## tetragonal Y2Ir4InSi3 [P-4m2, #115]
r²SCAN results
number of electrons in occupied 4d states per Y atom: 2.0
occupied Y 4d band center relative to the Fermi level: -2.94 eV
number of electrons in occupied 5d states per Ir atom: 8.1
occupied Ir 5d band center relative to the Fermi level: -3.22 eV
number of electrons in occupied 5s states per In atom: 1.1
occupied In 5s band center relative to the Fermi level: -6.83 eV

## DyNiSb [F-43m]
BEEF-vdW results
remark: 4f levels left out
calculated band gap: 0.30 eV
lab value: band gap 0.13 eV (quoted experiment)

## orthorhombic LaTaON2 [Fmmm, #69]
r²SCAN results
average electronic dielectric constant: 10.07

## nickel substitution for tungsten at the WSi2(110)/Si(111) interface, sheet concentration of 1.95×10¹⁴ atoms/cm²
HSE06 results
remark: another sort of site lies lower; a lone dopant may differ; an idealized interface; the same calculation in r2SCAN failed its lab check
ΔSBH for electrons (doped − undoped): 0.00 eV

## cubic BaAl3Ge3 [Pm-3n, #223]
r²SCAN results
interband contribution to ε2 at 3 eV: 24
interband contribution to ε2 at 5 eV: 6.8

## orthorhombic RaNpO3 [Imma, #74]
r²SCAN results
energy above the convex hull: 0.0 meV per atom
E_coh per atom: 6.24 eV/atom
density ρ: 9.62 g cm⁻³
ΔHf (incl. SOC): -3.345 eV/atom

## tetragonal DyMn2Ge2 [I4/mmm, #139]
r²SCAN results
Ge quadrupolar coupling constant CQ (absolute value): 43.1 MHz
highest nuclear quadrupole resonance frequency of germanium: 7.18 MHz

## trigonal YMgZn2Ga2 [P-3m1, #164]
r²SCAN results
dNN(Zn–Ga): 2.49 angstrom
dNN(Mg–Zn): 2.92 angstrom
dNN(Y–Ga): 3.05 angstrom

## AlF3 [Im-3], electrons
r2SCAN + SOC results
Seebeck coefficient at room temperature and a carrier concentration of 1e+18 cm⁻³: -418 μV/K
Seebeck coefficient at room temperature and a carrier concentration of 1e+19 cm⁻³: -226 μV/K
Seebeck coefficient at room temperature and a carrier concentration of 1e+20 cm⁻³: -75 μV/K

## orthorhombic TaWCo6 [Pmm2, #25]
PBEsol results
mean atomic volume: 11.4 Å^3/atom

## triclinic C14H22CoN4O12 [P-1, #2]
r2SCAN+rVV10 results
absolute difference between majority- and minority-spin VBM energies: 0.42 eV
opposite-spin CBM relative to the overall CBM: 0.07 eV

## C18H17N3S2 [P21]
HSE06 results
calculated smallest direct gap: 3.16 eV
calculated energy gap including spin-orbit interaction: 3.14 eV